According to r2SCAN meta-GGA, Zr₄NiS₈ (No. 12) has a formation energy relative to the convex hull of 50 meV/atom, a cohesion energy of 5.55 eV atom⁻¹, a total DOS at the Fermi energy of 0.30 per eV per atom, a Sommerfeld constant without mass enhancement of 9.4 mJ/(mol K²) and a ρ_calc of 4.26 g/cc.
At the PBEsol+DMFT level, Ni₂LaMgP₂ (No. 164) (biaxially strained by -0.5% in the (11-20) plane) shows an electronic specific heat coefficient Cel/T of 8.124 mJ/(mol K²).
According to r²SCAN with the coupling to phonons, silver subfluoride (Ag₂F) (No. 164) has a r2SCAN electronic specific heat coefficient γ, including any spin-orbit correction of 1.02 mJ/(mol K²). As measured, it has a Sommerfeld coefficient of 0.621 mJ/(mol K²).
At the r2SCAN meta-GGA level, AuPt₂LaSi (No. 129) shows a formation energy relative to the convex hull of 0.0 meV/atom, a cohesion energy of 5.73 eV atom⁻¹, a total DOS at the Fermi energy of 0.46 per eV per atom, a Sommerfeld constant without mass enhancement of 5.40 mJ/(mol K²), a ρ_calc of 12.88 g/cc and an energy of formation including the spin-orbit interaction of -1.033 eV atom⁻¹.
According to r2SCAN meta-GGA, Y3Ga8 (C2/m) has a formation energy relative to the convex hull of 0.0 meV/atom, a cohesion energy of 3.83 eV atom⁻¹, a total DOS at the Fermi energy of 0.23 per eV per atom, a Sommerfeld constant without mass enhancement of 5.8 mJ/(mol K²) and a ρ_calc of 6.26 g/cc.
According to r2SCAN meta-GGA, ZnRh₂Ca₈ (No. 8) has a formation energy relative to the convex hull of 68 meV/atom, a cohesion energy of 2.85 eV atom⁻¹, a total DOS at the Fermi energy of 0.57 per eV per atom, a Sommerfeld constant without mass enhancement of 14.7 mJ/(mol K²) and a ρ_calc of 2.95 g/cc.
According to r²SCAN+rVV10, amorphous Si50N34H16 at 2.310 g/cm³ (remark: a learned potential made the glass) has a phonon entropy at 300 K of 1.47 k_B per atom and an energy of zero-point motion of 116 meV/atom.
According to PBEsol+DMFT, In₃AlGa₄Mn₄ (No. 44) (remark: not the ground state) has an electronic specific heat coefficient Cel/T of 162.8 mJ/(mol K²).
According to r2SCAN meta-GGA, YAgSeS (Cmm2) has a CV,m at 50 K of 38.8 J/(mol K), a CV,m at 100 K of 70.4 J/(mol K), a CV,m at 200 K of 90.0 J/(mol K), a CV,m at 298 K of 95.2 J/(mol K), a CV,m at 600 K of 98.4 J/(mol K) and a CV,m at 1000 K of 99.2 J/(mol K).
According to PBEsol+DMFT, iron diboride (FeB₂) (No. 191) has an electronic specific heat coefficient Cel/T of 9.198 mJ/(mol K²).
At the r²SCAN+rVV10 level, AuCa₂Sb (No. 38) shows a formation energy relative to the convex hull of 76 meV/atom, a cohesion energy of 3.74 eV atom⁻¹, a total DOS at the Fermi energy of 0.31 per eV per atom, a Sommerfeld constant without mass enhancement of 2.92 mJ/(mol K²), a ρ_calc of 6.08 g/cc and an energy of formation including the spin-orbit interaction of -0.978 eV atom⁻¹.
At the PBEsol+DMFT level, InCo₆Ni (No. 123) shows an electronic specific heat coefficient Cel/T of 114.72 mJ/(mol K²).
At the PBEsol+DMFT level, MoLaO₄ (No. 141) shows an electronic specific heat coefficient Cel/T of 64.92 mJ/(mol K²).
According to PBEsol+DMFT, α-AuTi has an electronic specific heat coefficient Cel/T of 2.926 mJ/(mol K²).
According to r2SCAN meta-GGA, Rh₆FeTi₅ (No. 71) has a formation energy relative to the convex hull of 12 meV/atom, a cohesion energy of 5.82 eV atom⁻¹, a total DOS at the Fermi energy of 0.58 per eV per atom, a Sommerfeld constant without mass enhancement of 16.4 mJ/(mol K²) and a ρ_calc of 8.75 g/cc.
According to r2SCAN meta-GGA, NiY₂As (No. 38) has a formation energy relative to the convex hull of 91 meV/atom, a cohesion energy of 4.95 eV atom⁻¹, a total DOS at the Fermi energy of 0.53 per eV per atom, a Sommerfeld constant without mass enhancement of 4.96 mJ/(mol K²) and a ρ_calc of 6.06 g/cc.